Calculated properties

Calculations on a (011̄1) slab of ytterbium oxyselenide (P3̄m1, No. 164) (top layer O, then Yb) with DFT-r2SCAN yield a local moment on the ytterbium atoms nearest the surface of 0.85 Bohr magnetons.
With DFT-r2SCAN, we obtain for CeB2C2 (P4/mbm) a largest sphere-integrated spin magnetisation of 0.86 Bohr magnetons, a mean spin splitting ⟨ΔE_s⟩ of the filled bands (topmost 1 eV) of 0.034 eV, a mean spin splitting ⟨ΔE_s⟩ of the empty bands (lowest 1 eV) of 0.033 eV, a maximum spin polarisation of the current of 0.0 % and a ΔE (lowest non-altermagnetic order minus lowest altermagnetic order) of 0.1 meV per magnetic atom. Measurements on it find an ordered moment of 1.5 μB (for Ce, 4.7 K, neutron powder diffraction).